First-principles data

Q: What does r2SCAN+rVV10 give for GdHSe2 in No. 36?
A: The heat of formation is -1.30 eV per atom.

Q: What does r²SCAN give for NaNbWO6 in No. 146?
A: The heat of formation is -2.51 eV per atom.

Task: estimate the r²SCAN result for Li2InGa in F-43m.
Answer: heat of formation -0.34 eV per atom

Task: estimate the GGA-PBE result for NaNSe3 in No. 167 (remark: doubtful: it includes the strain energy of another functional's geometry).
Answer: heat of formation 0.22 eV per atom

Measurements on LaSe (Fm-3m) find a formation enthalpy of -2.099 eV/atom (cubic, 298 K).
Q: What does rev-vdW-DF2 give for B1 LaSe?
A: The heat of formation is -2.01 eV per atom.

Q: What does PET-OMAD-S (machine-learned potential) give for BaGaGeH in No. 156?
A: The heat of formation is -0.55 eV per atom.

When CaB6 (Pm-3m) is measured, the formation enthalpy is -28.6 kcal/mol (298 K).
Task: estimate the GGA-PBEsol result for CaB6 in Pm-3m.
Answer: heat of formation -0.39 eV per atom

Q: What does r2SCAN+rVV10 give for Li3Cu2Cr5Se10 in R3m?
A: The heat of formation is -0.89 eV per atom.

Q: What does r²SCAN give for TiRuBe2 in No. 225?
A: The heat of formation is -0.32 eV per atom.

Q: What does r2SCAN+U give for CoTaO4 in No. 109 (no spin)?
A: The heat of formation is -2.30 eV per atom.

Task: estimate the r2SCAN+rVV10 result for PdSnF8 in No. 139.
Answer: heat of formation -1.85 eV per atom

Q: What does r²SCAN give for MgFeNi6H2 in No. 225?
A: The heat of formation is -0.09 eV per atom.

Experimentally, HfTiO4 (orthorhombic alpha-PbO2 type, disordered, Pbcn) has a formation enthalpy of -2034 kJ/mol, or -3.513 eV/atom (powder, 298 K, oxide-melt solution calorimetry with tabulated oxide enthalpies).
Task: estimate the SCAN result for ordered Hf0.5Ti0.5O2 in No. 109 (remark: doubtful: it includes the strain energy of another functional's geometry).
Answer: heat of formation -3.62 eV per atom

Task: estimate the r²SCAN result for LiMn2FeO4 in Pmn21.
Answer: heat of formation -1.93 eV per atom

Q: What does PBE0 give for Ba3Ni2O4(PO4)2 in No. 12?
A: The heat of formation is -2.27 eV per atom.

Measurements on TiC (Fm-3m) find a formation enthalpy of -184.1 kJ/mol (298.15 K, oxygen bomb calorimetry).
Task: estimate the r²SCAN result for TiC in No. 194.
Answer: heat of formation -0.75 eV per atom